Computed values

We ran r2SCAN meta-GGA on orthorhombic MnFeSb (Pnma, no. 62) and found that its net magnetization is 1.34 μB/atom.
When triclinic NiV₂Te₂O₁₀ (P-1, no. 2) is calculated with r²SCAN+U shifted to the HSE06 gap, the direct absorption onset at α = 1 μm⁻¹ is 3.26 eV, the calculated offset of the absorption onset above the band gap is 0.24 eV, the direct absorption onset at α = 10 μm⁻¹ is 3.42 eV, the absorption coefficient at 589 nm from direct transitions is 0.00 per μm and the ideal PCE at 0.5 μm absorber thickness (direct transitions only) is 2.3 %.
When interstitial H in AgZn3GaS5 (P1) (in the growth that favours it most) is calculated with r²SCAN with HSE06 band edges, the formation energy (E_F = E_g/2) is 1.82 eV.
When tetragonal WRuCo₂ (P4/mmm, no. 123) is calculated with PET-OMat-S (machine-learned potential), the minimum optical phonon frequency ω_min at the Γ point (imaginary modes negative) is 124.4 cm-1.
We ran HSE06 hybrid DFT on monoclinic BiZnF₅ (C2/c, no. 15) and found that its calculated minimum direct band gap is 5.64 eV, its calculated E_g^SOC is 5.00 eV and its calculated E_g^dir (with SOC) is 5.00 eV.
We ran HSE06 hybrid DFT on Mg6CrO8 (Fm-3m) and found that its calculated minimum direct band gap is 2.88 eV.
We ran DFT (PBEsol) on rhombohedral Tm₃O₄F (R-3m, no. 166) and found that its K_0 is 159 GPa.
When monoclinic CaScAlSiO₆ (P2₁/c, no. 14) (T = 300 K) is calculated with r2SCAN meta-GGA, the lattice thermal conductivity along the a axis is 6.6 W m-1 K-1, the lattice thermal conductivity κ_l in the b direction is 4.9 W m-1 K-1 and the c-axis phonon thermal conductivity k_ph is 5.3 W m-1 K-1.
When trigonal NbWMn₄ (P-3m1, no. 164) ((0001)-plane biaxial strain: +2%) is calculated with vdW-DF3-opt1 (remark: doubtful: the average over energy may be far from the value at the Fermi level itself, and can even change the other way), the density of electronic states g(E) within roughly 0.4 eV on either side of the Fermi level is 1.438 states/eV per atom.
We ran r²SCAN+rVV10 on a (0001) slab of rhombohedral Ag₃VSe₃S (R3m, no. 160) (top layer V, then 3 Se, from the bulk band edges) and found that its CBM depth below vacuum is 4.16 eV.
We ran r²SCAN+U on TlNiPuF6 (P-31c) and found that its average Bader volume of Tl is 32.2 Å3, its average Bader volume of Ni is 8.9 Å3, its average Bader volume of Pu is 20.0 Å3 and its average Bader volume of F is 16.8 Å3.
We ran MACE-MPA-0 (machine-learned potential) on trigonal ordered Ba₀.₅Sr₀.₅Ga₂O₄ (P-31m, no. 162) and found that its K_0 is 87 GPa.
When a (10-13) slab of hexagonal Li₃LaPd₂ (P6/mmm, no. 191) is calculated with r2SCAN meta-GGA, the work function φ is 3.02 eV.
We ran r2SCAN meta-GGA on a (210) slab of tetragonal Nb₄WSi₃ (I4/mcm, no. 140) and found that its surface energy is 2.61 J m-2.
When Li on Mg's site in Ba2MgBiSb (Cmc21) is calculated with r²SCAN+rVV10 with HSE06 band edges, the acceptor level (0/-1) above E_v is 0.02 eV and the acceptor level (0/-1) below E_c is 1.17 eV.
We ran r2SCAN meta-GGA on a V_Si⁰ center in X1-La₂SiO₅ (silicon-rich environment) and found that its formation energy E_f is 12.13 eV.
When monoclinic RbLiBaCl₄ (P2₁/m, no. 11) is calculated with r²SCAN+rVV10, the b-axis hole effective mass is 0.57 m_e, the hole effective mass along c is 19 m_e and the m_h* (⊥ bc plane) is 28 m_e.
We ran rVV10 on PbCl4 (C2/c) (at 1.5 GPa) and found that its minimum optical phonon frequency ω_min at the Γ point (imaginary modes negative) is 35.42 cm-1.
When orthorhombic ReCoB (Pnma, no. 62) is calculated with r2SCAN meta-GGA, the reflectivity (450 nm) is 54 %, the reflectivity (550 nm) is 62 %, the reflectivity (633 nm) is 65 % and the reflectivity (650 nm) is 65 %.
We ran r2SCAN meta-GGA on NbPSe (Immm) and found that its atomic volume is 17.6 A^3/atom. Measurements on it find a volume of 17.15 Å³/atom (diffraction).
We ran r2SCAN meta-GGA on trigonal NbVC (P3m1, no. 156) and found that its reflectivity (450 nm) is 54 %, its reflectivity (550 nm) is 55 %, its reflectivity (633 nm) is 54 % and its reflectivity (650 nm) is 54 %.
When the Ti₂N(111) (anti-rutile structure)/Mg(0001) interface is calculated with r²SCAN+rVV10, the ideal work of separation (W_sep) is 1.85 J m-2, the W_ad (capped at 2γ_metal) is 1.33 J m-2, the wetting angle θ is 0 ° and the interfacial separation is 2.29 angstrom.
We ran PBE0 on monoclinic MgGaSiN₃ (Cc, no. 9) ((001)-plane biaxial strain: -1%) and found that its calculated E_g is 5.83 eV.
We ran r²SCAN+rVV10 on tetragonal Tl₄InI₅ (I4/m, no. 87) and found that its hull distance is 29 meV/atom, its cohesive energy is 2.59 eV per atom, its volumetric mass density is 6.22 g cm⁻³ and its heat of formation with spin-orbit effects included is -0.585 eV per atom.
When Cs2Ba2(CO3)3 (I213) is calculated with HSE06 hybrid DFT, the high-frequency dielectric constant ε_∞ is 2.58, the refractive index is 1.61, the optical birefringence is 0.000, the sub-bandgap reflectance is 0.054 and the electronic part of the polarisability (α_el) is 22.9 Å³ per formula unit.
We ran r²SCAN+rVV10 on a BeTe(110)/cubic CdS(110) stack (remark: this method missed its lab check) and found that its conduction band step from CdS to BeTe is 1.70 eV.
When monoclinic InScS₂ (P2, no. 3) is calculated with r2SCAN meta-GGA (remark: doubtful: it includes the strain energy of another functional's geometry), the ΔE_f is -1.26 eV per atom.
When monoclinic Tl₂AcNpSe₄ (P2/m, no. 10) is calculated with r²SCAN+rVV10, the Ac-site V_zz is 11.0 ×10²¹ V/m² and the asymmetry parameter η of the Ac EFG tensor is 0.55.
We ran r2SCAN meta-GGA on monoclinic La₂NiGe₂ (C2/m, no. 12) and found that its Ni-site V_zz is 6.46 ×10²¹ V/m², its asymmetry parameter η of the Ni EFG tensor is 0.11, its Ni quadrupolar coupling constant C_Q (absolute value) is 25.3 MHz and its highest Ni NQR frequency is 12.7 MHz.
We ran r2SCAN meta-GGA on YSc8GaS10 (P-1) and found that its K_0 is 75 GPa.
When orthorhombic VBeH (Cmcm, no. 63) is calculated with r2SCAN meta-GGA, the intraband plasma frequency is 2.48 eV, the square root of the mean-square Fermi velocity is 4.09 ×10⁵ m/s, the λ × ρ_0 is 33.9 ×10⁻¹⁶ Ω m², the smallest intraband plasma frequency is 2.09 eV, the largest intraband plasma frequency is 2.74 eV and the resistivity–mean free path product along the best axis is 29.0 ×10⁻¹⁶ Ω m².
We ran r²SCAN+rVV10 on the LaInO₃(001) (orthorhombic perovskite structure)/TiN(001) interface (remark: this method failed its lab check) and found that its ideal work of separation (W_sep) is 1.97 J m-2 and its W_ad (capped at 2γ_metal) is 1.97 J m-2.